DFT results

compound, space group, system, functional, remark, result, measured
monoclinic Cu2HgSiSeS3, "Cm, monoclinic", -, DFT (r2SCAN), -, "ω_max 511 cm-1; ωLO,max at Γ 509 cm-1; phonon band center 202 cm-1; θD (from mean phonon frequency) 388 K; largest phonon band gap 88 cm-1; zero-point energy correction 37.6 meV/atom", -
Zr3TiO8, I-42m, interstitial O, hybrid DFT (HSE06), -, ε(0/2-) − Ev 2.54 eV; Ec − ε(0/2-) 2.59 eV, -
tetragonal Zr2SiPTe2, "P-4m2, tetragonal", -, SCAN, doubtful: it includes the strain energy of another functional's geometry, formation enthalpy -0.97 eV/atom, -
L12 Pd3Au, -, (100) face, DFT (r2SCAN), -, surface energy γ 1.63 J m⁻², -
ScHf6N8, Fm-3m, -, DFT (r2SCAN), -, small-sphere absorption in water over the 400–700 nm range 19 μm²/μm³; small-sphere absorption in water over the 700–1350 nm range 24 μm²/μm³, -
tetragonal LiCuInAlTe4, "I-4, tetragonal", uniaxial strain ε = +2% along [110], DFT (PBEsol), without LO-TO splitting, top zone-centre optical mode 359 cm-1, -
V2O3F3, P1, -, hybrid DFT (HSE06), -, calculated energy band gap 2.82 eV, -
orthorhombic La6InGa2, "Immm, orthorhombic", -, DFT (r2SCAN), -, density of states at the Fermi level 0.91 per eV per atom, -
LaMnFeC2, I-4m2, -, DFT (r2SCAN), -, mean net atomic charge of La from Bader analysis 1.50 e; mean net atomic charge of Mn from Bader analysis 0.85 e; mean net atomic charge of Fe from Bader analysis 0.53 e; mean net atomic charge of C from Bader analysis -1.44 e, -
tetragonal La2Pd4SnSb3, "P-4m2, tetragonal", -, DFT (r2SCAN), -, mean Bader basin volume V_Bader of La 23.5 Å3; mean Bader basin volume V_Bader of Pd 21.3 Å3; mean Bader basin volume V_Bader of Sn 22.3 Å3; mean Bader basin volume V_Bader of Sb 24.6 Å3, -
monoclinic Pd6AgAu, "C2/m, monoclinic", -, DFT (r2SCAN), -, density of states at the Fermi level 1.07 per eV per atom, -
rock-salt TaC, "Fm-3m, cubic", uniaxial strain ε = +1.5% along [111], DFT-LDA, -, volume 10.8 Å^3/atom, unstrained TaC (Fm-3m): volume = 11.04 Å³/atom (diffraction)
YAc3P2N6, P-3m1, -, r²SCAN+SOC, -, magnitude of the valence-band spin splitting 0.00 meV; valence-band spin-splitting constant 0.00 eV Å; conduction-band spin splitting Δc 0.00 meV; spin-splitting coefficient α for conduction electrons 0.00 eV Å, -
monoclinic SrAlSiN3, "P21, monoclinic", -, DFT (r2SCAN), -, "ωLO,max 1047 cm-1", -
V3MoAl, P-1, -, DFT (r2SCAN), -, "Drude plasma frequency 2.21 eV; √⟨v_F²⟩ 1.84 ×10⁵ m/s; λ × ρ0 20.2 ×10⁻¹⁶ Ω m²; ωp,min 1.97 eV; largest principal value of ωp 2.39 eV; ρλ along the most favorable axis 17.2 ×10⁻¹⁶ Ω m²", -
tetragonal MnFeAl4, "P4/mmm, tetragonal", -, DFT (r2SCAN), -, maximum on-site magnetic moment 2.89 μB; volume magnetization μ0M 0.00 T; magnitude of the spin polarisation of the Fermi-level density of states 0.00 %; energy change from FM to the most stable non-FM ordering -14 meV per magnetic atom, -
rhombohedral BaMg2Ag2Ga2, "R-3m, rhombohedral", -, DFT (r2SCAN), -, Ba 5d PDOS at EF (states/eV/Ba atom) 0.56; Ag 4d PDOS at EF (states/eV/Ag atom) 0.079; Ga 4s PDOS at EF (states/eV/Ga atom) 0.041; Ga 4p PDOS at EF (states/eV/Ga atom) 1.29, -
monoclinic Na2PuSnCl8, "P2/m, monoclinic", -, hybrid DFT (HSE06), -, calculated energy band gap 0.17 eV, -
monoclinic In(TeO3)F, "P21/c, monoclinic", -, hybrid DFT (HSE06), -, calculated energy band gap 4.86 eV, -
monoclinic Na2AuBi3ZrS8, "C2/m, monoclinic", at the lattice parameters of Na2AgBi3ZrS8, hybrid DFT (HSE06), -, average nearest-neighbour interatomic distance 2.702 Å; mean bond length between the Au site and its 6 nearest neighbours 2.842 Å, -
tetragonal Sc5Sb4Te, "I4/m, tetragonal", -, DFT (r2SCAN), -, Tc assuming an effective Coulomb repulsion μ* of 0.10 0.00 K; Tc assuming an effective Coulomb repulsion μ* of 0.16 0.00 K, -
orthorhombic AgPdInO4, "Imma, orthorhombic", at a temperature of 300 K, DFT (r2SCAN), -, phonon thermal conductivity (κph) 4.0 W m-1 K-1; isotopically pure lattice thermal conductivity 4.0 W m-1 K-1; lattice thermal conductivity at a crystallite size of 100 nm 3.1 W m-1 K-1; phonon thermal diffusivity Dph 1.6 mm²/s; volumetric heat capacity at constant volume 2.49 MJ/(m³ K); heat-capacity-weighted anharmonic linewidth-to-frequency ratio in percent 1.8, -
rhombohedral Ta2V3Fe, "R-3m, rhombohedral", -, DFT (r2SCAN), -, "Drude plasma frequency 2.82 eV; √⟨v_F²⟩ 2.36 ×10⁵ m/s; λ × ρ0 15.7 ×10⁻¹⁶ Ω m²; ωp,min 2.16 eV; largest principal value of ωp 3.10 eV; ρλ along the most favorable axis 13.4 ×10⁻¹⁶ Ω m²", -
orthorhombic Sr2La2O5, "Cmce, orthorhombic", at a temperature of 300 K, DFT (r2SCAN), -, median MFP of heat-carrying phonons 10 nm; median phonon group velocity (heat-carrying modes) 2.6 km s⁻¹; median phonon scattering time for heat-carrying modes 3.6 ps, -